Computed values

Task: estimate the GGA-PBEsol result for Cd1 Hg2 S2 Se1 Te1 Zn1 (#6).
Answer: Hill shear modulus 15.95 GPa, E<sub>Hill</sub> 43.55 GPa, maximum zone-centre vibrational frequency of the computational cell 269.6 cm^-1, mixing energy relative to Cd<sub>2</sub>Hg<sub>2</sub>SeS<sub>2</sub>Te and Zn<sub>2</sub>Hg<sub>2</sub>SeS<sub>2</sub>Te in the Pm structure 1.641 meV/atom, Poisson's ratio ν<sub>H</sub> in the Hill approximation 0.365 and speed of sound (longitudinal, polycrystalline) 3.360 km/s

Q: What does SevenNet-l3i5 (machine-learned potential) give for Al2 As4 In5 P3 (#160)?
A: The Hill shear modulus is 28.77 GPa, the E<sub>Hill</sub> is 73.90 GPa, the elastic constant C<sub>11</sub> is 100.4 GPa, the elastic constant C<sub>12</sub> is 37.65 GPa, the elastic constant C<sub>13</sub> is 32.93 GPa and the elastic constant C<sub>33</sub> is 106.4 GPa.

Q: What does SevenNet-l3i5 (machine-learned potential) give for Mg3 Zr2 (#166)?
A: The Hill shear modulus is 14.85 GPa, the E<sub>Hill</sub> is 40.22 GPa, the elastic constant C<sub>11</sub> is 63.73 GPa, the elastic constant C<sub>12</sub> is 41.95 GPa, the elastic constant C<sub>13</sub> is 25.38 GPa and the elastic constant C<sub>33</sub> is 102.1 GPa.

Q: What does SevenNet-l3i5 (machine-learned potential) give for Al3 Ir2 Pt1 (#123)?
A: The Hill shear modulus is 48.22 GPa, the E<sub>Hill</sub> is 134.8 GPa, the elastic constant C<sub>11</sub> is 289.8 GPa, the elastic constant C<sub>12</sub> is 194.4 GPa, the elastic constant C<sub>13</sub> is 192.5 GPa and the elastic constant C<sub>33</sub> is 253.5 GPa.

Q: What does PET-OMat-S (machine-learned potential) give for Al6 Co1 Ir2 Ti3 (#65)?
A: The Hill shear modulus is 81.62 GPa, the E<sub>Hill</sub> is 204.5 GPa, the maximum zone-centre vibrational frequency of the computational cell is 357.5 cm^-1, the mixing energy relative to TiCoAl<sub>2</sub> and TiIrAl<sub>2</sub> in the P4/mmm structure is 3.126 meV/atom, the Poisson's ratio ν<sub>H</sub> in the Hill approximation is 0.253 and the speed of sound (longitudinal, polycrystalline) is 5.927 km/s.

Task: estimate the GGA-PBEsol result for As1 Cd1 Se1 Tl1 (#160).
Answer: Hill shear modulus 17.47 GPa, E<sub>Hill</sub> 46.75 GPa, elastic constant C<sub>11</sub> 77.68 GPa, elastic constant C<sub>12</sub> 37.80 GPa, elastic constant C<sub>13</sub> 30.42 GPa and elastic constant C<sub>33</sub> 80.86 GPa

Task: estimate the GGA-PBEsol result for Cd1 F6 Tl2 Zn1 (#225).
Answer: Hill shear modulus 22.27 GPa, E<sub>Hill</sub> 60.82 GPa, elastic constant C<sub>11</sub> 122.4 GPa, elastic constant C<sub>12</sub> 52.00 GPa and elastic constant C<sub>44</sub> 16.25 GPa

Q: What does GGA-PBEsol give for CrGaV2O8 (C2/m)?
A: The Hill shear modulus is 59.09 GPa, the E<sub>Hill</sub> is 149.1 GPa, the largest local spin magnetic moment μ<sub>spin</sub> is 2.353 Bohr magnetons, the Poisson's ratio ν<sub>H</sub> in the Hill approximation is 0.262, the speed of sound (longitudinal, polycrystalline) is 6.559 km/s and the transverse wave speed c<sub>T</sub> in a polycrystalline solid is 3.725 km/s.

Task: estimate the PET-MAD-S 1.6 (machine-learned potential) result for BaKBiTe3 (P21/m).
Answer: Hill shear modulus 13.98 GPa, E<sub>Hill</sub> 35.26 GPa, Poisson's ratio ν<sub>H</sub> in the Hill approximation 0.261, speed of sound (longitudinal, polycrystalline) 2.844 km/s, transverse wave speed c<sub>T</sub> in a polycrystalline solid 1.617 km/s and θ<sub>D</sub> from elastic constants 156.8 K

Q: What does PET-MAD-S 1.6 (machine-learned potential) give for Bi1 Li1 Sr1 (#129)?
A: The Hill shear modulus is 25.08 GPa, the E<sub>Hill</sub> is 58.00 GPa, the elastic constant C<sub>11</sub> is 62.35 GPa, the elastic constant C<sub>12</sub> is 10.33 GPa, the elastic constant C<sub>13</sub> is 17.56 GPa and the elastic constant C<sub>33</sub> is 40.26 GPa.

Q: What does GGA-PBEsol give for In1 La2 Na1 Te4 (#10)?
A: The Hill shear modulus is 16.35 GPa, the E<sub>Hill</sub> is 41.48 GPa, the Poisson's ratio ν<sub>H</sub> in the Hill approximation is 0.268, the speed of sound (longitudinal, polycrystalline) is 3.050 km/s and the transverse wave speed c<sub>T</sub> in a polycrystalline solid is 1.717 km/s.

Q: What does PET-OMat-S (machine-learned potential) give for Mo2GaC (R3m)?
A: The Hill shear modulus is 92.74 GPa, the E<sub>Hill</sub> is 238.0 GPa, the elastic constant C<sub>11</sub> is 279.0 GPa, the elastic constant C<sub>12</sub> is 102.8 GPa, the elastic constant C<sub>13</sub> is 148.1 GPa and the elastic constant C<sub>33</sub> is 304.6 GPa.

Q: What does EAM (force field) give for Co1 Fe3 Ni12 (#123)?
A: The Hill shear modulus is 72.53 GPa, the E<sub>Hill</sub> is 189.7 GPa, the elastic constant C<sub>11</sub> is 211.5 GPa, the elastic constant C<sub>12</sub> is 141.1 GPa, the elastic constant C<sub>13</sub> is 141.4 GPa and the elastic constant C<sub>33</sub> is 210.8 GPa.

Q: What does PET-OMat-S (machine-learned potential) give for Co3 Ni2 Pt1 (#141)?
A: The Hill shear modulus is 93.78 GPa, the E<sub>Hill</sub> is 237.3 GPa, the elastic constant C<sub>11</sub> is 242.3 GPa, the elastic constant C<sub>12</sub> is 121.1 GPa, the elastic constant C<sub>13</sub> is 135.7 GPa and the elastic constant C<sub>33</sub> is 247.4 GPa.

Q: What does SevenNet-0 (machine-learned potential) give for Ta2SnSe4 (Imm2)?
A: The Hill shear modulus is 14.10 GPa, the E<sub>Hill</sub> is 38.84 GPa, the Poisson's ratio ν<sub>H</sub> in the Hill approximation is 0.377, the speed of sound (longitudinal, polycrystalline) is 3.040 km/s, the transverse wave speed c<sub>T</sub> in a polycrystalline solid is 1.349 km/s and the θ<sub>D</sub> from elastic constants is 156.3 K.

Task: estimate the SevenNet-l3i5 (machine-learned potential) result for Ta5WNb6 (Immm).
Answer: Hill shear modulus 14.22 GPa, E<sub>Hill</sub> 41.65 GPa, Poisson's ratio ν<sub>H</sub> in the Hill approximation 0.464, speed of sound (longitudinal, polycrystalline) 4.114 km/s, transverse wave speed c<sub>T</sub> in a polycrystalline solid 1.065 km/s and θ<sub>D</sub> from elastic constants 137.7 K

Task: estimate the PET-OMat-S (machine-learned potential) result for Mo5 Ta3 (#38).
Answer: Hill shear modulus 80.80 GPa, E<sub>Hill</sub> 216.9 GPa, Poisson's ratio ν<sub>H</sub> in the Hill approximation 0.342, speed of sound (longitudinal, polycrystalline) 5.136 km/s, transverse wave speed c<sub>T</sub> in a polycrystalline solid 2.514 km/s and θ<sub>D</sub> from elastic constants 329.5 K

Q: What does SevenNet-0 (machine-learned potential) give for Li3TaSSe3 (R3m)?
A: The Hill shear modulus is 7.62 GPa, the E<sub>Hill</sub> is 19.10 GPa, the elastic constant C<sub>11</sub> is 24.29 GPa, the elastic constant C<sub>12</sub> is 7.40 GPa, the elastic constant C<sub>13</sub> is 9.09 GPa and the elastic constant C<sub>33</sub> is 17.09 GPa.

Task: estimate the PET-OMat-S (machine-learned potential) result for Ga2 Mg6 Pt1 (#189).
Answer: Hill shear modulus 29.05 GPa, E<sub>Hill</sub> 73.82 GPa, elastic constant C<sub>11</sub> 108.6 GPa, elastic constant C<sub>12</sub> 39.97 GPa, elastic constant C<sub>13</sub> 32.28 GPa and elastic constant C<sub>33</sub> 70.05 GPa

Task: estimate the PET-OMat-S (machine-learned potential) result for Pb2CdSnSe4 (R3m).
Answer: Hill shear modulus 16.23 GPa, E<sub>Hill</sub> 43.70 GPa, elastic constant C<sub>11</sub> 65.57 GPa, elastic constant C<sub>12</sub> 39.09 GPa, elastic constant C<sub>13</sub> 37.39 GPa and elastic constant C<sub>33</sub> 67.92 GPa

Q: What does PET-OMat-S (machine-learned potential) give for Au1 Ni1 Pd1 Sn2 (#156)?
A: The Hill shear modulus is 16.53 GPa, the E<sub>Hill</sub> is 47.02 GPa, the elastic constant C<sub>11</sub> is 123.2 GPa, the elastic constant C<sub>12</sub> is 96.92 GPa, the elastic constant C<sub>13</sub> is 77.15 GPa and the elastic constant C<sub>33</sub> is 166.1 GPa.

Q: What does MEAM (force field) give for Co3 Fe2 Mn1 (#123)?
A: The Hill shear modulus is 66.75 GPa, the E<sub>Hill</sub> is 180.2 GPa, the elastic constant C<sub>11</sub> is 225.8 GPa, the elastic constant C<sub>12</sub> is 192.1 GPa, the elastic constant C<sub>13</sub> is 181.0 GPa and the elastic constant C<sub>33</sub> is 244.0 GPa.

Q: What does PET-OMat-S (machine-learned potential) give for As3 Bi2 Ni4 P1 Sb2 (#1)?
A: The Hill shear modulus is 38.15 GPa, the E<sub>Hill</sub> is 100.9 GPa, the maximum zone-centre vibrational frequency of the computational cell is 284.8 cm^-1, the mixing energy relative to Ni<sub>2</sub>BiSbAs<sub>2</sub> and Ni<sub>2</sub>BiSbP<sub>2</sub> in the P21 structure is 0.523 meV/atom, the Poisson's ratio ν<sub>H</sub> in the Hill approximation is 0.323 and the speed of sound (longitudinal, polycrystalline) is 4.134 km/s.

Task: estimate the PET-OMat-S (machine-learned potential) result for Al3 P3 S3 Sc2 (#25).
Answer: Hill shear modulus 11.07 GPa, E<sub>Hill</sub> 30.40 GPa, Poisson's ratio ν<sub>H</sub> in the Hill approximation 0.373, speed of sound (longitudinal, polycrystalline) 4.943 km/s, transverse wave speed c<sub>T</sub> in a polycrystalline solid 2.223 km/s and θ<sub>D</sub> from elastic constants 257.9 K

Task: estimate the LDA result for Br2 S1 Sn2 (#166).
Answer: Hill shear modulus 16.45 GPa, E<sub>Hill</sub> 42.72 GPa, elastic constant C<sub>11</sub> 62.79 GPa, elastic constant C<sub>12</sub> 22.03 GPa and elastic constant C<sub>13</sub> 26.08 GPa

Task: estimate the MACE-MPA-0 (machine-learned potential) result for Cu1 Pt1 W6 (#123).
Answer: Hill shear modulus 65.25 GPa, E<sub>Hill</sub> 181.4 GPa, elastic constant C<sub>11</sub> 330.3 GPa, elastic constant C<sub>12</sub> 241.9 GPa, elastic constant C<sub>13</sub> 252.8 GPa and elastic constant C<sub>33</sub> 329.7 GPa

Q: What does PET-OMAD-S (machine-learned potential) give for Al3 Ca3 Cu1 Sn2 (#189)?
A: The Hill shear modulus is 37.85 GPa, the E<sub>Hill</sub> is 92.25 GPa, the elastic constant C<sub>11</sub> is 96.97 GPa, the elastic constant C<sub>12</sub> is 29.47 GPa, the elastic constant C<sub>13</sub> is 37.20 GPa and the elastic constant C<sub>33</sub> is 90.19 GPa.

Q: What does PET-MAD-S 1.6 (machine-learned potential) give for Be1 Mg3 Se4 (#121)?
A: The Hill shear modulus is 23.48 GPa, the E<sub>Hill</sub> is 61.44 GPa, the elastic constant C<sub>11</sub> is 73.70 GPa, the elastic constant C<sub>12</sub> is 42.53 GPa, the elastic constant C<sub>13</sub> is 44.34 GPa and the elastic constant C<sub>33</sub> is 70.90 GPa.

Task: estimate the PET-OMat-S (machine-learned potential) result for C3 Ta2 V1 W1 (#160).
Answer: Hill shear modulus 64.12 GPa, E<sub>Hill</sub> 178.5 GPa, elastic constant C<sub>11</sub> 484.7 GPa, elastic constant C<sub>12</sub> 164.7 GPa, elastic constant C<sub>13</sub> 185.0 GPa and elastic constant C<sub>33</sub> 442.7 GPa

Q: What does GGA-PBEsol give for Hg4 Se5 Te1 Zn2 (#8)?
A: The Hill shear modulus is 17.17 GPa, the E<sub>Hill</sub> is 46.48 GPa, the maximum zone-centre vibrational frequency of the computational cell is 213.3 cm^-1, the Poisson's ratio ν<sub>H</sub> in the Hill approximation is 0.353, the speed of sound (longitudinal, polycrystalline) is 3.207 km/s and the transverse wave speed c<sub>T</sub> in a polycrystalline solid is 1.528 km/s.

Q: What does MACE-MPA-0 (machine-learned potential) give for Hf2 Mg2 Pt3 (#166)?
A: The Hill shear modulus is 40.24 GPa, the E<sub>Hill</sub> is 107.3 GPa, the elastic constant C<sub>11</sub> is 186.7 GPa, the elastic constant C<sub>12</sub> is 110.7 GPa, the elastic constant C<sub>13</sub> is 64.12 GPa and the elastic constant C<sub>33</sub> is 142.4 GPa.

Task: estimate the PET-OMAD-S (machine-learned potential) result for thortveitite-type Y<sub>2</sub>Si<sub>2</sub>O<sub>7</sub>.
Answer: Hill shear modulus 59.33 GPa, E<sub>Hill</sub> 156.0 GPa, maximum zone-centre vibrational frequency of the computational cell 1053 cm^-1, Poisson's ratio ν<sub>H</sub> in the Hill approximation 0.315, speed of sound (longitudinal, polycrystalline) 7.381 km/s and transverse wave speed c<sub>T</sub> in a polycrystalline solid 3.836 km/s
Experiment gives it a shear modulus of 65 GPa, a Young's modulus of 170 GPa and a Poisson's ratio of 0.32.